formula  space group  experimental value  functional  remark  result
Ga$_{27}$As$_{26}$N  F$\bar{4}$3m, no. 216  -  r2SCAN  -  slope of E$_g$ versus pressure 40.2 meV/GPa; calculated ∂E$_g$/∂(ln V) -2.98 eV; incompressibility K 74.1 GPa
ScPS$_4$  P$\bar{1}$, no. 2  -  r²SCAN+rVV10  -  slope of E$_g$ versus pressure -81.6 meV/GPa; calculated ∂E$_g$/∂(ln V) 1.68 eV; calculated dE_g^dir/d ln V 1.72 eV; incompressibility K 20.6 GPa
C15H6CuN7S  Pmn21  -  r²SCAN+rVV10  -  slope of E$_g$ versus pressure -47.0 meV/GPa; calculated ∂E$_g$/∂(ln V) 0.76 eV; calculated dE_g^dir/d ln V 0.72 eV; incompressibility K 16.2 GPa
Sr3MoO6  P21/c  -  r2SCAN  -  slope of E$_g$ versus pressure 11.6 meV/GPa; calculated ∂E$_g$/∂(ln V) -1.34 eV; calculated dE_g^dir/d ln V -1.69 eV; incompressibility K 116 GPa
KPr(SeO4)2  P21/c  -  r2SCAN  4f levels left out  slope of E$_g$ versus pressure 14.8 meV/GPa; calculated ∂E$_g$/∂(ln V) -0.58 eV; calculated dE_g^dir/d ln V -0.58 eV; incompressibility K 39.3 GPa
Cr$_3$Mg$_2$O$_8$  P$\bar{1}$, no. 2  -  r²SCAN+U  -  slope of E$_g$ versus pressure -6.6 meV/GPa; calculated ∂E$_g$/∂(ln V) 0.89 eV; calculated dE_g^dir/d ln V -0.05 eV; logarithmic derivative of the magnetic moment with respect to volume 0.41; incompressibility K 134 GPa
La2Zr2O7  Fd-3m  bulk modulus = 168 GPa (powder, synchrotron XRD in a diamond anvil cell)  r2SCAN  -  slope of E$_g$ versus pressure -2.8 meV/GPa; calculated ∂E$_g$/∂(ln V) 0.48 eV; calculated dE_g^dir/d ln V 0.48 eV; incompressibility K 170 GPa
K$_2$Te$_2$O$_5$  P2$_1$/c, no. 14  -  r2SCAN  -  slope of E$_g$ versus pressure -55.5 meV/GPa; calculated ∂E$_g$/∂(ln V) 1.76 eV; calculated dE_g^dir/d ln V 1.56 eV; incompressibility K 31.7 GPa
zinc blende CdS  F$\bar{4}$3m, no. 216  CdS (hexagonal, P63mc): bulk modulus = 59 GPa (polycrystal, 293 K); CdS (wurtzite, P63mc): pressure slope of the gap = 45 meV/GPa (direct gap)  r2SCAN  -  slope of E$_g$ versus pressure 38.0 meV/GPa; calculated ∂E$_g$/∂(ln V) -2.30 eV; calculated dE_g^dir/d ln V -2.30 eV; incompressibility K 60.5 GPa
C$_{10}$H$_{10}$ClNO  P2$_1$, no. 4  -  r²SCAN+rVV10  -  slope of E$_g$ versus pressure -57.2 meV/GPa; calculated ∂E$_g$/∂(ln V) 0.77 eV; calculated dE_g^dir/d ln V 0.72 eV; incompressibility K 13.4 GPa
K2AgF4  P21/c  -  r2SCAN  -  slope of E$_g$ versus pressure -4.6 meV/GPa; calculated ∂E$_g$/∂(ln V) 0.16 eV; calculated dE_g^dir/d ln V 2.10 eV; logarithmic derivative of the magnetic moment with respect to volume 0.06; incompressibility K 33.9 GPa
LaRuO4F  C2/m  -  r2SCAN  -  slope of E$_g$ versus pressure 11.6 meV/GPa; calculated ∂E$_g$/∂(ln V) -0.56 eV; calculated dE_g^dir/d ln V -0.53 eV; logarithmic derivative of the magnetic moment with respect to volume -0.01; incompressibility K 48.0 GPa